HSE predicts that natisite-type Li₂VSiO₅ (remark: the magnetic order is undecided) has a largest atomic moment of 0.70 μB, a magnetisation of 0.00 T and a lead of parallel spins over the best other order of -1 meV per magnetic atom. In experiments on it, the ordered moment is 0.55 μB (powder, for V, 1.5 K, polarised neutron diffraction).
r²SCAN predicts that V10Ge3Si3 (Fmm2) (remark: the magnetic order is undecided) has a largest atomic moment of 0.68 μB, a magnetisation of 0.00 T, a size of the spin polarisation at Fermi level of 0.00 % and a lead of parallel spins over the best other order of -3 meV per magnetic atom.